Computed values

r²SCAN+rVV10 gives AgIn5Te8 (C2) an energy above hull of 0.0 meV/atom, a cohesive energy of 3.00 eV/atom, a density of 5.78 g/cm³ and a formation energy with spin-orbit coupling of -0.397 eV/atom. When AgIn5Te8 (P-42m) is measured, the formation enthalpy is -507.1 kJ/mol (powder, 298 K, solid-state EMF at 420-489 K).
r²SCAN+rVV10 gives Tl2Ca(SeO3)2 (C2/m) an energy above hull of 38 meV/atom, a cohesive energy of 4.10 eV/atom, a density of 6.11 g/cm³ and a formation energy with spin-orbit coupling of -1.391 eV/atom.
r2SCAN gives rock-salt RbF an energy above hull of 0.0 meV/atom, a cohesive energy of 3.68 eV/atom and a density of 3.88 g/cm³. Experiment gives RbF (Fm-3m) a cohesive energy of 3.54 eV per atom (NaCl structure) and a density of 3.74 g/cm³ (rock-salt).
r2SCAN predicts that BaHf4N6 (Cmcm) has an energy above hull of 16 meV/atom, a cohesive energy of 6.86 eV/atom, a density of 10.42 g/cm³ and a formation energy with spin-orbit coupling of -1.746 eV/atom.
r²SCAN+U predicts that PbMgNiO4 (Imma) has an energy above hull of 40 meV/atom, a density of 6.89 g/cm³ and a formation energy with spin-orbit coupling of -1.624 eV/atom.
r2SCAN gives BaAg4S3 (Cmcm) an energy above hull of 33 meV/atom, a cohesive energy of 3.49 eV/atom and a density of 6.23 g/cm³.
r2SCAN gives RbLi3S2 (C2/m) an energy above hull of 41 meV/atom, a cohesive energy of 3.31 eV/atom and a density of 2.28 g/cm³.
r2SCAN predicts that PtAuF6 (P-1) has an energy above hull of 8 meV/atom, a cohesive energy of 3.10 eV/atom, a density of 7.55 g/cm³ and a formation energy with spin-orbit coupling of -1.325 eV/atom.
r2SCAN predicts that Ba6Ag2As (P21/c) has an energy above hull of 71 meV/atom, a cohesive energy of 2.74 eV/atom and a density of 4.21 g/cm³.
r2SCAN predicts that KZnBP2O8 (C2/c) has an energy above hull of 0.0 meV/atom, a cohesive energy of 5.33 eV/atom and a density of 2.99 g/cm³. When KZnBP2O8 (monoclinic) is measured, the density is 2.991 g/cm³ (single crystal, calculated from X-ray cell).
r²SCAN+rVV10 predicts that K2PdCl4 (P4/mmm) has an energy above hull of 0.0 meV/atom, a cohesive energy of 3.31 eV/atom and a density of 2.76 g/cm³. Measurements on K2PdCl4 (P4/mmm) find a density of 2.67 g/cm³ (flotation).
r²SCAN+rVV10 predicts that Ba4PbCl10 (R-3m) has an energy above hull of 22 meV/atom, a cohesive energy of 4.37 eV/atom, a density of 3.92 g/cm³ and a formation energy with spin-orbit coupling of -2.672 eV/atom.
r²SCAN+rVV10 predicts that FrMgP (P4/nmm) has an energy above hull of 0.0 meV/atom, a density of 5.14 g/cm³ and a formation energy with spin-orbit coupling of -0.775 eV/atom.
r²SCAN+rVV10 gives AuCN (P6mm) an energy above hull of 396 meV/atom, a cohesive energy of 5.06 eV/atom, a density of 7.62 g/cm³ and a formation energy with spin-orbit coupling of 0.384 eV/atom. In the lab, it shows a density of 7.2 g/cm³ (hexagonal, 298 K).
r²SCAN+rVV10 gives Li2ScInCl6 (R-3) an energy above hull of 24 meV/atom, a cohesive energy of 3.83 eV/atom and a density of 2.49 g/cm³.
r2SCAN predicts that Lu11Y5O24 (C2) has an energy above hull of 2 meV/atom, a cohesive energy of 7.27 eV/atom and a density of 8.05 g/cm³.
r2SCAN gives La3Nb2N5Se2 (I4/mmm) an energy above hull of 0.0 meV/atom, a cohesive energy of 6.19 eV/atom and a density of 6.76 g/cm³.
r2SCAN predicts that BaYIO6 (P312) has an energy above hull of 28 meV/atom, a cohesive energy of 4.79 eV/atom, a density of 4.91 g/cm³ and a formation energy with spin-orbit coupling of -2.060 eV/atom.
r²SCAN+U predicts that Ni3TeO6 (R3) has an energy above hull of 0.0 meV/atom, a density of 6.36 g/cm³ and a formation energy with spin-orbit coupling of -1.256 eV/atom. Measurements on it find a formation enthalpy of -1265 kJ/mol, or -1.311 eV/atom (powder, 298 K, transpiration vapour pressure).
r²SCAN+U predicts that YVO3 (Imma) has an energy above hull of 60 meV/atom and a density of 5.49 g/cm³.
r2SCAN predicts that CmNbO4 (P2/c) has an energy above hull of 0.0 meV/atom, a cohesive energy of 6.92 eV/atom, a density of 8.57 g/cm³, a net moment of 0.00 μB per formula unit and a formation energy with spin-orbit coupling of -3.307 eV/atom.
r²SCAN+rVV10 predicts that MgGa2Br8 (C2/m) has an energy above hull of 7 meV/atom, a cohesive energy of 2.93 eV/atom and a density of 3.96 g/cm³.
r2SCAN predicts that La2(CN2)3 (R-3c) has an energy above hull of 47 meV/atom, a cohesive energy of 6.28 eV/atom and a density of 3.10 g/cm³.
r²SCAN+rVV10 predicts that C10H8Br2Fe (P21) has an energy above hull of 287 meV/atom, a cohesive energy of 4.87 eV/atom and a density of 2.42 g/cm³.
r2SCAN gives KBaTaO4 (I4mm) an energy above hull of 0.0 meV/atom, a cohesive energy of 6.15 eV/atom, a density of 6.42 g/cm³ and a formation energy with spin-orbit coupling of -2.978 eV/atom.
r²SCAN+rVV10 predicts that Gd(C2O4)Cl·3H2O (P21/c) has an energy above hull of 17 meV/atom, a cohesive energy of 4.80 eV/atom and a density of 3.15 g/cm³.
r²SCAN+U predicts that LiCoPO4 (C2/c) has an energy above hull of 0.0 meV/atom and a density of 3.89 g/cm³.
r2SCAN gives JBW zeolite SiO2 an energy above hull of 20 meV/atom, a cohesive energy of 6.45 eV/atom and a density of 1.89 g/cm³. In the lab, SiO2 (phase not stated) shows a cohesive energy of 445.8 kcal/mol, or 6.444 eV per atom (crystalline) and a density of 2.6 g/cm³ (298 K).
r²SCAN+U gives K3CeU2O9 (P3m1) an energy above hull of 31 meV/atom and a density of 6.02 g/cm³.
r²SCAN+rVV10 predicts that AgMg2InTe4 (I-42m) has an energy above hull of 9 meV/atom, a cohesive energy of 3.10 eV/atom, a density of 4.86 g/cm³ and a formation energy with spin-orbit coupling of -0.660 eV/atom.
r2SCAN gives HfNb4S8 (P63/mmc) an energy above hull of 0.0 meV/atom, a cohesive energy of 5.75 eV/atom, a density of 5.41 g/cm³ and a formation energy with spin-orbit coupling of -1.460 eV/atom.
r2SCAN predicts that Sr2Ge2S5 (P21/c) has an energy above hull of 0.0 meV/atom, a cohesive energy of 4.26 eV/atom and a density of 3.68 g/cm³.